{"compound": "tetragonal Mo₅Hf", "space_group": "P4/mmm", "method": "PBEsol+DMFT", "electronic heat capacity coefficient [mJ/(mol K²)]": 7.410}
{"compound": "L12 PtNi3", "space_group": "Pm-3m", "system": "+1.5% biaxial strain in the (001) plane", "method": "PBEsol+DMFT", "electronic heat capacity coefficient [mJ/(mol K²)]": 42.92}
{"compound": "trigonal NbZrC₂", "space_group": "P3̄m1", "method": "PBEsol+DMFT", "electronic heat capacity coefficient [mJ/(mol K²)]": 2.340}
{"compound": "ZnCo2Ga", "space_group": "Fm-3m", "method": "PBEsol+DMFT", "electronic heat capacity coefficient [mJ/(mol K²)]": 6.464}
{"compound": "tetragonal TlRu₂Sc₃", "space_group": "P4/mmm", "method": "PBEsol+DMFT", "electronic heat capacity coefficient [mJ/(mol K²)]": 7.632}
{"compound": "triclinic AgMo₄", "space_group": "P1̄", "method": "PBEsol+DMFT", "electronic heat capacity coefficient [mJ/(mol K²)]": 12.805}
{"compound": "trigonal V₃Ti₃C₂N₄", "space_group": "P3m1", "method": "PBEsol+DMFT", "electronic heat capacity coefficient [mJ/(mol K²)]": 23.87}
{"compound": "rhombohedral AgNi₃CoNb", "space_group": "R3m", "method": "PBEsol+DMFT", "electronic heat capacity coefficient [mJ/(mol K²)]": 16.800}
{"compound": "cubic GaV₃C", "space_group": "Pm3̄m", "method": "PBEsol+DMFT", "electronic heat capacity coefficient [mJ/(mol K²)]": 41.895}
{"compound": "tetragonal Al₆Pd₄RuCo", "space_group": "I4/mmm", "method": "PBEsol+DMFT", "electronic heat capacity coefficient [mJ/(mol K²)]": 9.95}
{"compound": "Sr2Ni2Ru2Si3Ge", "space_group": "C2", "system": "+1.5% biaxial strain in the (001) plane", "method": "PBEsol+DMFT", "electronic heat capacity coefficient [mJ/(mol K²)]": 10.56}
{"compound": "tetragonal Nb₄TiTaGe₄", "space_group": "P4/m", "system": "+1.5% biaxial strain in the (110) plane", "method": "PBEsol+DMFT", "electronic heat capacity coefficient [mJ/(mol K²)]": 15.08}
{"compound": "monoclinic InV₂O₆", "space_group": "C2/m", "method": "PBEsol+DMFT", "electronic heat capacity coefficient [mJ/(mol K²)]": 20.187}
{"compound": "tetragonal AlNi₂Nb", "space_group": "P4/mmm", "system": "(110) slab, 9.8 Å film", "method": "PBEsol+DMFT", "electronic heat capacity coefficient [mJ/(mol K²)]": 9.000}
{"compound": "trigonal Sn₂AuNi₂", "space_group": "P3m1", "system": "at 3 GPa", "method": "PBEsol+DMFT", "electronic heat capacity coefficient [mJ/(mol K²)]": 5.535}
{"compound": "tetragonal PtCo₂Ir", "space_group": "P4/nmm", "system": "(100) slab, 5.6 Å film", "method": "PBEsol+DMFT", "electronic heat capacity coefficient [mJ/(mol K²)]": 57.16}
{"compound": "tetragonal TiOF (titanium(III) oxyfluoride)", "space_group": "P4₁2₁2", "method": "PBEsol+DMFT", "electronic heat capacity coefficient [mJ/(mol K²)]": 60.18}
{"compound": "tetragonal SnAl₃Co₄", "space_group": "P4/mmm", "method": "PBEsol+DMFT", "electronic heat capacity coefficient [mJ/(mol K²)]": 13.440}
{"compound": "Pd6AgAu3Sn2", "space_group": "Cm", "method": "PBEsol+DMFT", "electronic heat capacity coefficient [mJ/(mol K²)]": 8.03}
{"compound": "fluorite-type cobalt disilicide (CoSi2)", "space_group": "Fm3̄m", "method": "PBEsol+DMFT", "electronic heat capacity coefficient [mJ/(mol K²)]": 2.601, "measured": "Sommerfeld coefficient = 3.69 mJ/(mol K²) (low-temperature specific heat)"}
{"compound": "orthorhombic NiPt₂Co₂", "space_group": "Imm2", "system": "-1.5% biaxial strain in the (001) plane", "method": "PBEsol+DMFT", "electronic heat capacity coefficient [mJ/(mol K²)]": 78.25}
{"compound": "orthorhombic AlNb₈", "space_group": "Fmmm", "method": "PBEsol+DMFT", "electronic heat capacity coefficient [mJ/(mol K²)]": 24.831}
{"compound": "orthorhombic Co₂Cr", "space_group": "Cmcm", "method": "PBEsol+DMFT", "electronic heat capacity coefficient [mJ/(mol K²)]": 10.824}
{"compound": "orthorhombic NiTiGeSi", "space_group": "Pmn2₁", "method": "PBEsol+DMFT", "electronic heat capacity coefficient [mJ/(mol K²)]": 2.704}
{"compound": "IrCo4", "space_group": "I4/m", "system": "(101) surface, 8.9 Å film", "method": "PBEsol+DMFT", "electronic heat capacity coefficient [mJ/(mol K²)]": 89.10}
{"compound": "tetragonal Fe₂ErB₂", "space_group": "I4/mmm", "method": "PBEsol+DMFT", "electronic heat capacity coefficient [mJ/(mol K²)]": 22.170}
{"compound": "tetragonal Co₈Ru", "space_group": "I4/mmm", "method": "PBEsol+DMFT", "electronic heat capacity coefficient [mJ/(mol K²)]": 96.21}
{"compound": "monoclinic NiCaBa", "space_group": "P2₁/m", "system": "+2% uniaxial strain along [100]", "method": "PBEsol+DMFT", "electronic heat capacity coefficient [mJ/(mol K²)]": 3.996}
{"compound": "PdSe", "space_group": "P42/mmc", "system": "at 6 GPa", "method": "PBEsol+DMFT", "electronic heat capacity coefficient [mJ/(mol K²)]": 0.778}
{"compound": "rutile ruthenium oxide (RuO2)", "method": "PBEsol+DMFT", "electronic heat capacity coefficient [mJ/(mol K²)]": 13.854, "measured": "Sommerfeld coefficient = 5.13 mJ/(mol K²) (from 1.1 to 10 K, from the heat capacity, on a single crystal)"}
{"compound": "tetragonal Ti₄CO", "space_group": "I4₁md", "method": "PBEsol+DMFT", "electronic heat capacity coefficient [mJ/(mol K²)]": 6.762}
{"compound": "orthorhombic CrZrAs", "space_group": "Pnma", "system": "on the lattice of ZrCrP", "method": "PBEsol+DMFT", "electronic heat capacity coefficient [mJ/(mol K²)]": 25.680}